First-principles data

Within r2SCAN+rVV10, boron-nitrogen glass (59 at.% B and 41 at.% N, mass density 3.486 g cm⁻³) (remark: a learned potential made the glass; the glass is under strong stress; this method failed its lab check; its conductivities tend to be low) is found to have a Allen-Feldman thermal conductivity (100 K) of 0.503 W/(m K), a Allen-Feldman thermal conductivity (150 K) of 1.03 W/(m K), a Allen-Feldman thermal conductivity (200 K) of 1.58 W/(m K), a Allen-Feldman thermal conductivity (250 K) of 2.08 W/(m K), a Allen-Feldman thermal conductivity (400 K) of 3.16 W/(m K) and a Allen-Feldman thermal conductivity (500 K) of 3.59 W/(m K).
Within r²SCAN, AcMnN2 (P1, triclinic) is found to have a bulk modulus of 119 GPa.
Within r2SCAN+rVV10, LaSn2Sb (P4/mmm, tetragonal) is found to have a plasma frequency of 6.88 eV, a rms Fermi velocity of 9.22 ×10⁵ m/s, a resistivity times mean free path of 10.3 ×10⁻¹⁶ Ω m², a lowest plasma frequency of 6.08 eV, a highest plasma frequency of 8.26 eV and a resistivity times mean free path along best axis of 7.55 ×10⁻¹⁶ Ω m².
TiMnPtGa (F-43m, cubic) was studied in r²SCAN, where its unscreened plasma energy of free electrons equals 2.16 eV, its lowest plasmon equals 15.10 eV, its sunlight absorbed by an opaque piece equals 47 %, its daylight through a 10 nm film equals 18 % and its mean interband ε2 from 800 to 2500 nm equals 25.
CoMn2Ti3(PO4)6 (P1) was studied in r2SCAN+U, where its mean Bader basin volume (Co) equals 8.9 Å³, its mean Bader basin volume (Mn) equals 11.6 Å³, its mean Bader basin volume (Ti) equals 6.8 Å³, its mean Bader basin volume (P) equals 2.8 Å³ and its mean Bader basin volume (O) equals 15.4 Å³.
Within r²SCAN, Cu2NiAl (P4/mmm, tetragonal) is found to have a density of 7.60 g/cm³, an energy above competing phases of 52 meV/atom, a cohesive energy of 4.29 eV/atom and a states at Fermi level of 0.50 per eV per atom.
Within PBEsol, the Cr2Ru3Al (0001) surface (P-3m1, trigonal) is found to have a surface energy of 2.9 J/m2.
CdNi2F6 (P42/mnm) was studied in r2SCAN+U, where its nearest neighbours (Ni–F) equals 2.01 Å and its nearest neighbours (Cd–F) equals 2.18 Å.
NbMn2NiP2 (Pmc2_1, orthorhombic) was studied in PBEsol+DMFT at 600 K with a fixed double counting, where its magnetic ions' share of the states at the poorer edge of the gap by DMFT, taken as 0 if there is no gap or a wide band sets it equals 0.00 %.
HfZr2O6 (Pca2_1, orthorhombic) was studied in r²SCAN, where its density equals 7.46 g/cm³, its energy above competing phases equals 18 meV/atom and its cohesive energy equals 7.61 eV/atom.
W3MoSe4S4 (P-6m2, hexagonal) was studied in HSE06, where its theoretical band gap equals 0.8 eV.
Within HSE06, CsKInBi (R3m, rhombohedral) (at 0.5 GPa) is found to have a volume of 43 Å³/atom.
S_i in Cd5TeS4 (I-4m2, tetragonal) was studied in r2SCAN+rVV10 with HSE06 band edges, where its zero phonon line (electron capture at charge +1) equals 1.15 eV, its relaxation energy (electron capture at charge +1) equals 0.43 eV, its mean phonon energy (electron capture at charge +1) equals 20 meV, its lower bound on the Huang Rhys factor (electron capture at charge +1) equals 21.8, its classical barrier to nonradiative capture (electron capture at charge +1) equals 0.30 eV and its emission peak if radiative (electron capture at charge +1) equals 0.72 eV.
Within r²SCAN, Cu4ZrSe4 (P-43m, cubic) is found to have a shear modulus of 31 GPa and a Young's modulus of 80 GPa.
Within r²SCAN, Mg4NiPt3 (I4/mmm, tetragonal) (remark: elastically unstable) is found to have a density of 10.2 g/cm³.
Within HSE06, Nb2OTe4Cl10 (P-1, triclinic) is found to have a theoretical least direct gap of 1.62 eV, a theoretical band gap with spin-orbit coupling of 1.52 eV and a theoretical least direct gap with spin-orbit coupling of 1.67 eV.
V_O in potassium tellurite (P-3, trigonal) was studied in r2SCAN with HSE06 band edges, where its unpaired electrons (charge +2) equals 0.00, its unpaired electrons (charge +1) equals 1, its unpaired electrons (charge 0) equals 0.00 and its unpaired electrons (charge -1) equals 1.
Cu10Hg3Zn2Ge5S20 (C2) was studied in r²SCAN, where its bulk modulus equals 79 GPa.
the LaRhC2 (100) surface (P4_1, tetragonal) (La2C termination above Rh2C3) was studied in r²SCAN, where its surface energy equals 1.7 J/m2.
Within rev-vdW-DF2, Hf2Se5S (Pm, monoclinic) is found to have a theoretical band gap of 0.0 eV.
Within HSE06 + SOC, holes in BaMg2O3 (Immm, orthorhombic) is found to have a highest power factor over relaxation time (300 K) of 14 ×10¹⁰ W/(m K² s), a highest power factor over relaxation time (600 K) of 43 ×10¹⁰ W/(m K² s) and a highest power factor over relaxation time (900 K) of 70 ×10¹⁰ W/(m K² s).
Within optB86b-vdW, zirconium dodecaboride (Fm-3m, cubic) is found to have a bulk modulus of 233 GPa. In the lab, ZrB12 (Fm-3m) shows a bulk modulus of 234 GPa (from elastic constants measured at low temperature).
Within HSE06 + SOC, alpha-Na2MgPb is found to have a undoped carriers of each sign (300 K) of 5.2e+19 per cm³, a undoped carriers of each sign (600 K) of 6.5e+19 per cm³ and a undoped carriers of each sign (900 K) of 9.3e+19 per cm³.
Ba2PtGa7 (P-4m2) was studied in r²SCAN, where its nearest neighbours (Ga–Ga) equals 2.59 Å, its nearest neighbours (Pt–Ga) equals 2.59 Å and its nearest neighbours (Ba–Ga) equals 3.46 Å.
Within r²SCAN, Zr4C3P (P6_3/mmc, hexagonal) is found to have an elastic constant (C11) of 377 GPa, an elastic constant (C12) of 105 GPa, an elastic constant (C13) of 117 GPa, an elastic constant (C33) of 392 GPa and an elastic constant (C44) of 162 GPa.
Within r²SCAN, NbPt7 (C2/m, monoclinic) is found to have an elastic constant (C46) of 0.7 GPa.
Dy_Li in K2LiAlH6 (R-3m, rhombohedral) was studied in r2SCAN with HSE06 band edges, where its zero phonon line (hole capture at charge +1) equals 2.15 eV, its relaxation energy (hole capture at charge +1) equals 1.03 eV, its mean phonon energy (hole capture at charge +1) equals 86 meV, its classical barrier to nonradiative capture (hole capture at charge +1) equals 0.31 eV, its emission peak if radiative (hole capture at charge +1) equals 1.12 eV and its emission width at 300 K (hole capture at charge +1) equals 0.72 eV.
the Ba2GeTe2S2 (10-4) surface (P2_1/m, monoclinic) (Ba0.5Te0.5 (out of Ba2GeTe2S2) termination above half a plane of Ba2GeTe2S2, Ba1.5GeTe1.5S2 (out of Ba2GeTe2S2) and Ba2GeTe2S2) was studied in r2SCAN+rVV10, where its surface energy equals 0.5 J/m2.
β-rhenium dioxide was studied in PBEsol, where its volume equals 10 Å³/atom. Experiment gives it a volume of 10.41 Å³/atom (diffraction).
Within r²SCAN, InSn (P4/mmm) is found to have a formation energy of 0.1 eV/atom.
Within HSE06, InGaSiF6 (P3m1, trigonal) is found to have a theoretical band gap of 5.2 eV.
Na6ZnO4 (P6_3mc, hexagonal) was studied in r2SCAN shifted to the HSE06 gap, where its onset of direct absorption at 1 per μm equals 3.22 eV, its theoretical onset above band gap equals 0.05 eV, its onset of direct absorption at 10 per μm equals 3.72 eV, its direct absorption at 589 nm equals 0.00 per μm and its efficiency of an ideal solar cell 0.5 μm thick by direct absorption equals 2.7 %.